{"compound": "trigonal ZrCu₂P₂ (zirconium copper phosphide)", "space_group": "P3̄m1", "method": "r2SCAN", "plasma energy (a) [eV]": 2.5, "plasma energy (c) [eV]": 3.2}
{"compound": "cubic Nb₃VFe₄Sb₄ (niobium vanadium iron antimonide)", "space_group": "P4̄3m", "method": "PBEsol", "calculated band gap [eV]": 0.3}
{"compound": "CePtGe2", "space_group": "Immm", "method": "r2SCAN", "calculated band gap with spin-orbit coupling [eV]": 0.00}
{"compound": "hcp Al", "space_group": "P6₃/mmc", "method": "r2SCAN", "resistivity at 300 K (a) [μΩ cm]": 2.6, "resistivity at 300 K (c) [μΩ cm]": 2.2, "experimental value": "Al (Fm-3m): resistivity 2.8 μΩ cm (293 K), resistivity 2.8 μΩ cm (bulk)"}
{"compound": "orthorhombic Li₂H₆SO₃", "space_group": "Amm2", "method": "HSE06+D3", "density [g/cm³]": 1.547, "mean distance to the nearest neighbour [Å]": 1.244, "lattice constant a [Å]": 3.996, "lattice constant b [Å]": 6.519, "lattice constant c [Å]": 8.241, "mean distance from O to its nearest neighbour [Å]": 0.991}
{"compound": "tetragonal intermetallic LaSmMn₂Ga₂", "space_group": "P4mm", "system": "(1,1) superlattice", "method": "SevenNet-l3i5 (machine-learned potential)", "volume [Å³ per atom]": 22}
{"compound": "Ta6Nb5Rh", "space_group": "Immm", "method": "r2SCAN", "resistivity times mean free path along worst axis [×10⁻¹⁶ Ω m²]": 9.21}
{"compound": "triclinic intermetallic Sc₄FeGa", "space_group": "P1̄", "method": "r2SCAN", "mean Bader charge (Sc) [e]": 1.18, "mean Bader charge (Fe) [e]": -2.30, "mean Bader charge (Ga) [e]": -2.41}
{"compound": "triclinic C₁₅H₁₉NO₃S", "space_group": "P1̄", "method": "r2SCAN+rVV10 shifted to the HSE06 gap", "refractive index at long wavelengths": 1.72, "electronic permittivity": 2.97, "refractive index at 589 nm": 1.75, "birefringence at long wavelengths": 0.182, "birefringence at 589 nm": 0.202, "Abbe number": 35}
{"compound": "La2MgMnO6", "space_group": "C2/m", "method": "r2SCAN+U", "quadrupole coupling size (Mg) [MHz]": 0.900, "highest NQR line (Mg) [MHz]": 0.252, "field gradient Vzz (Mn) [×10²¹ V/m²]": -0.33, "field gradient's asymmetry (Mn)": 0.73, "quadrupole coupling size (Mn) [MHz]": 2.66, "highest NQR line (Mn) [MHz]": 0.736}
{"compound": "triclinic K₈(H₆TeO₆)(P₈O₂₄)·2H₂O", "space_group": "P1̄", "method": "r2SCAN", "volume [Å³ per atom]": 13, "experimental value": "volume 13.42 Å³/atom (diffraction)"}
{"compound": "trigonal Rb₃AcV₂O₈ (rubidium actinium vanadium oxide)", "space_group": "P3̄m1", "method": "HSE06", "calculated band gap [eV]": 5.2}
{"compound": "monoclinic BaCa₄Te₅ (barium calcium telluride)", "space_group": "C2/m", "system": "electrons in the conduction band", "method": "r2SCAN with spin–orbit coupling", "Seebeck coefficient at 600 K (doping 1e+18 per cm³) [μV/K]": -579, "Seebeck coefficient at 600 K (doping 1e+19 per cm³) [μV/K]": -381, "Seebeck coefficient at 600 K (doping 1e+20 per cm³) [μV/K]": -193, "Seebeck coefficient at 600 K (doping 1e+21 per cm³) [μV/K]": -53}
{"compound": "monoclinic Sr₃CuRhO₆ (strontium copper rhodium oxide)", "space_group": "C2/c", "system": "(010) face, Sr₂O₂-terminated, with Sr beneath, from the bulk band edges", "method": "HSE06", "surface electron affinity [eV]": 2.2}
{"compound": "tetragonal intermetallic MoRh₆Ga", "space_group": "P4/mmm", "method": "HSE06", "density of states within about 0.2 eV of the Fermi level [states/eV per atom]": 0.407}
{"compound": "tetragonal Hf₂TcB₂ (hafnium technetium boride)", "space_group": "P4/mbm", "method": "r2SCAN", "volume [Å³ per atom]": 13}
{"compound": "tetragonal intermetallic NiCu₁₂Au₃", "space_group": "P4/mmm", "method": "r2SCAN", "electrons per atom (filled shells, Ni 3d)": 9.0, "band centre from the Fermi level (filled shells, Ni 3d) [eV]": -1.40, "electrons per atom (filled shells, Cu 3d)": 9.8, "band centre from the Fermi level (filled shells, Cu 3d) [eV]": -2.77, "electrons per atom (filled shells, Au 5d)": 9.7, "band centre from the Fermi level (filled shells, Au 5d) [eV]": -5.29}
{"compound": "Sr2In3Ge", "space_group": "Pmm2", "method": "r2SCAN", "volume [Å³ per atom]": 31}
{"compound": "orthorhombic HgZnSe₂ (mercury zinc selenide)", "space_group": "Pna2₁", "system": "(110) face, ZnSe-terminated, with ZnSe beneath and, on the other side, Se-terminated, with Zn beneath", "method": "r2SCAN+rVV10", "mean surface energy [J/m²]": 0.41, "mean tensile surface stress averaged over directions [N/m]": 0.3}
{"compound": "hexagonal intermetallic CoNi", "space_group": "P6̄m2", "method": "PBEsol+DMFT", "largest lasting moment of a d shell in the paramagnet [μB]": 0.918, "largest instantaneous moment of a d shell [μB]": 1.645, "mass enhancement of the quasiparticles": 2.322}
{"compound": "Fe4S5", "space_group": "P4/n", "method": "r2SCAN", "Curie Weiss temperature [K]": -1900}
{"compound": "CaMg(AsO4)F", "space_group": "C2/c", "system": "Gd on Ca's site", "method": "HSE06", "remark": "4f levels left out", "transition level above valence band (+1/-1) [eV]": 5.20, "transition level below conduction band (+1/-1) [eV]": 1.12}
{"compound": "orthorhombic intermetallic Ba₃Pd₃In", "space_group": "Cmcm", "method": "r2SCAN", "electrons per atom (filled shells, Ba 5p)": 6.0, "band centre from the Fermi level (filled shells, Ba 5p) [eV]": -13.99, "electrons per atom (filled shells, Pd 4d)": 9.6, "band centre from the Fermi level (filled shells, Pd 4d) [eV]": -2.68, "electrons per atom (filled shells, In 5s)": 1.5, "band centre from the Fermi level (filled shells, In 5s) [eV]": -5.46}
{"compound": "orthorhombic intermetallic BaFe₂Ga₃", "space_group": "Cmcm", "method": "r2SCAN", "field gradient Vzz (Ba) [×10²¹ V/m²]": -14.6, "field gradient's asymmetry (Ba)": 0.27, "quadrupole coupling size (Ba) [MHz]": 83.5, "highest NQR line (Ba) [MHz]": 42.3, "field gradient Vzz (Fe) [×10²¹ V/m²]": -9.15, "field gradient's asymmetry (Fe)": 0.40}